Simulation summary

crystal, space group, case, measured, functional, atomic volume [Å³/atom]
Ge2SeS, "Pmc2_1, no. 26", -, -, r2SCAN, 23.4
BaBC7, P-6m2, -, -, r2SCAN, 13.0
Al3NAs2, "I-4m2, no. 119", -, -, PBE, 18.2
YP, "Fm-3m, no. 225", -, volume = 22.57 Å³/atom (diffraction), PBE, 22.8
NaLuSe2, "R-3m, no. 166", -, -, HSE06, 24.9
La4Al5Si3H4, "Pmm2, no. 25", -, -, PBE, 17.7
NdRh2P2, P4/nmm, -, -, r2SCAN, 16.5
W3Ag, Cmmm, -, -, WC, 16.1
InGaN2, "P-4m2, no. 115", -2.4% [001] uniaxial strain, -, SevenNet-0 (machine-learned potential), 13.8
KSnAs, "P6_3/mmc, no. 194", -, KSnAs (P63mc): volume = 31.21 Å³/atom (diffraction), SevenNet-l3i5 (machine-learned potential), 35.9
TiAgAl2, P-6m2, -, -, LDA, 15.6
Ac2InSe4Cl, C2/m, -, -, r2SCAN+rVV10, 27.4
beta-LiAl, Fd-3m, +3% uniaxial strain along [111], -, r2SCAN, 16.4
V2MnB2, P4/mbm, -, -, r2SCAN, 9.2
BaB2P4, "C2, no. 5", -, -, r2SCAN+rVV10, 19.7
Co3Fe2F15, "P-1, no. 2", -, -, r2SCAN+U, 14.4
Cs2GaReO6, "P-1, no. 2", -, -, r2SCAN, 21.5
Ba2CrNpO6, "P4/mbm, no. 127", -, -, r2SCAN, 14.3
LiYCl2, P63/mmc, no spin, -, r2SCAN, 19.7
NaAsSe2, "C2/c, no. 15", -, "NaAsSe2 (Pc): volume = 25.47 Å³/atom (100 K, diffraction)", r2SCAN, 25.7
Sb2Se2Te, "R3m, no. 160", -, volume = 28.79 Å³/atom (diffraction), PBE+D3(BJ), 27.9
antifluorite Li2Te, "Fm-3m, no. 225", pressure: 3 GPa, Li2Te (Fm-3m) at ambient pressure: volume = 22.93 Å³/atom (diffraction), PBEsol, 20.4
Ga3PTe3, Cm, -, -, HSEsol, 26.9
zircon-type CaCrO4, -, -, volume = 13.89 Å³/atom (diffraction), HSE06, 13.7
Cs2AuBr4, "Cmmm, no. 65", -, -, r2SCAN+rVV10, 37.7
Rh2SbTe2, "P6_3/mmc, no. 194", -, -, r2SCAN+rVV10, 22.1
L12 TiPd3, -, -1.6% [001] uniaxial strain, unstrained TiPd3 (Pm-3m): volume = 13.94 Å³/atom (diffraction), r2SCAN, 14.7
LaNdThAl6, "P-6m2, no. 187", -, -, r2SCAN, 24.3
B20 PtAl, P213, -, -, EAM (force field), 15.3
ScAlO3, "P6_3/mmc, no. 194", -, ScAlO3 (Pnma): volume = 9.30 Å³/atom (diffraction), r2SCAN+U, 10.3
scheelite-type CsTcO4, "I4_1/a, no. 88", -, -, r2SCAN, 21.3
AgTaTe3, "Cmcm, no. 63", -, -, r2SCAN, 26.2